Simulation summary

r2SCAN gives Rh2O3(III)-type In2O3 a bulk modulus of 177 GPa. As measured, it has a bulk modulus of 189 GPa (powder, synchrotron XRD in a diamond anvil cell).
r2SCAN predicts that Hf3Mn2Ag (space group P4/mmm) has a bulk modulus of 144 GPa.
rVV10 predicts that C4H15B11Br6Ge (space group P-1) has a bulk modulus of 12 GPa.
r2SCAN predicts that Cu3PSe3S (space group Pmn2_1) has a bulk modulus of 75 GPa.
r2SCAN gives ordered FeSn0.5Ge0.5 (space group P4/mmm) a bulk modulus of 181 GPa.
PET-OMat-S (machine-learned potential) gives Mg6Al2N (space group Fm-3m) a bulk modulus of 55 GPa.
PET-OMat-S (machine-learned potential) predicts that YAg3P (space group P4mm) has a bulk modulus of 75 GPa.
PET-OMat-S (machine-learned potential) gives Ni2In (space group Cmcm) a bulk modulus of 136 GPa.
r2SCAN predicts that NiRhTe4 (space group P2_1/c) has a bulk modulus of 78 GPa.
PET-OMat-S (machine-learned potential) predicts that L12 VRh3 has a bulk modulus of 245 GPa.
r2SCAN gives LaCoIrGe2 (space group I-4m2) a bulk modulus of 117 GPa.
r²SCAN+U gives Rb2WF6 (space group I4/mmm) a bulk modulus of 18 GPa.